IrNi3Cu3 [I4mm] was studied in PBEsol+DMFT, where its electronic heat capacity coefficient γ equals 62.258 mJ/(mol K²).
A thin (100)-oriented layer of Zn₃Pt (~8 Å thick, outermost Pt replaced by Co) was studied in PBEsol+DMFT, where its electronic heat capacity coefficient γ equals 15.156 mJ/(mol K²).
cubic IrTi₃ [Fm3̄m, no. 225] was studied in PBEsol+DMFT, where its electronic heat capacity coefficient γ equals 21.072 mJ/(mol K²). As measured, IrTi3 (Pm-3n) has a Sommerfeld coefficient of 22.48 mJ/(mol K²) (from the heat capacity, on a polycrystal).
Within PBEsol+DMFT, orthorhombic NiCo₂Ti [Cmmm, no. 65] is found to have an electronic heat capacity coefficient γ of 24.996 mJ/(mol K²).
Within PBEsol+DMFT, a sheet of ZrNbSe4 [P2/m] (2 layers) is found to have an electronic heat capacity coefficient γ of 6.936 mJ/(mol K²).
Within PBEsol+DMFT, tetragonal CoMnP₂ [P4/mmm, no. 123] (at 6 gigapascals) is found to have an electronic heat capacity coefficient γ of 11.604 mJ/(mol K²).
orthorhombic AuRuO₃ [Pmmm, no. 47] was studied in PBEsol+DMFT, where its electronic heat capacity coefficient γ equals 5.840 mJ/(mol K²).
Within PBEsol+DMFT, rhombohedral PdAg₂Co₃Sb₆ [R3̄, no. 148] is found to have an electronic heat capacity coefficient γ of 28.36 mJ/(mol K²).
Within PBEsol+DMFT, the orthorhombic WNb(010) surface [Cmmm, no. 65] (4.5 Å thick film) is found to have an electronic heat capacity coefficient γ of 7.114 mJ/(mol K²).
orthorhombic ordered Hf₂Fe₂IrRhAl₀.₅In₁.₅ [Fmm2, no. 42] was studied in PBEsol+DMFT, where its electronic heat capacity coefficient γ equals 4.888 mJ/(mol K²).
orthorhombic MoTiHf₄ [Amm2, no. 38] (at 2 gigapascals) was studied in PBEsol+DMFT, where its electronic heat capacity coefficient γ equals 17.700 mJ/(mol K²).
Within PBEsol+DMFT, orthorhombic V₂Hf₂C₃N [Pmmm, no. 47] is found to have an electronic heat capacity coefficient γ of 8.760 mJ/(mol K²).
orthorhombic In₂AlCo₄Ge [Pmmm, no. 47] ((001) in-plane biaxial strain of +3%) was studied in PBEsol+DMFT, where its electronic heat capacity coefficient γ equals 38.824 mJ/(mol K²).
Within PBEsol+DMFT, orthorhombic Cu₃Au₄Ni [Pmmm, no. 47] is found to have an electronic heat capacity coefficient γ of 10.920 mJ/(mol K²).
Co4Rh5Zn [P4/mmm] (+1% uniaxial strain along [100]) was studied in PBEsol+DMFT, where its electronic heat capacity coefficient γ equals 99.05 mJ/(mol K²).
Within PBEsol+DMFT, hexagonal VTaB₄ [P6/mmm, no. 191] is found to have an electronic heat capacity coefficient γ of 6.948 mJ/(mol K²).
Within PBEsol+DMFT, tetragonal SnPt₄Pd₄ [I4/mmm, no. 139] is found to have an electronic heat capacity coefficient γ of 26.406 mJ/(mol K²).
Within PBEsol+DMFT, tetragonal Co₃NiHf₈ [P4/mmm, no. 123] ((001) in-plane biaxial strain of +0.75%) is found to have an electronic heat capacity coefficient γ of 47.92 mJ/(mol K²).
Within PBEsol+DMFT, tetragonal PdCrW₂N [P4/mmm, no. 123] is found to have an electronic heat capacity coefficient γ of 15.150 mJ/(mol K²).
Within PBEsol+DMFT, tetragonal PtTi₂ [I4/mmm, no. 139] is found to have an electronic heat capacity coefficient γ of 4.335 mJ/(mol K²).
tetragonal WNbO₄ [I4₁md, no. 109] was studied in PBEsol+DMFT, where its electronic heat capacity coefficient γ equals 5.730 mJ/(mol K²).
FeCo2Al4 [I4/mmm] was studied in PBEsol+DMFT, where its electronic heat capacity coefficient γ equals 17.654 mJ/(mol K²).
Within PBEsol+DMFT, orthorhombic Al₂NiLu [Cmcm, no. 63] is found to have an electronic heat capacity coefficient γ of 3.924 mJ/(mol K²).
Within PBEsol+DMFT, V3S2 [I4/mmm] (on the lattice of Ta3S2) is found to have an electronic heat capacity coefficient γ of 16.385 mJ/(mol K²).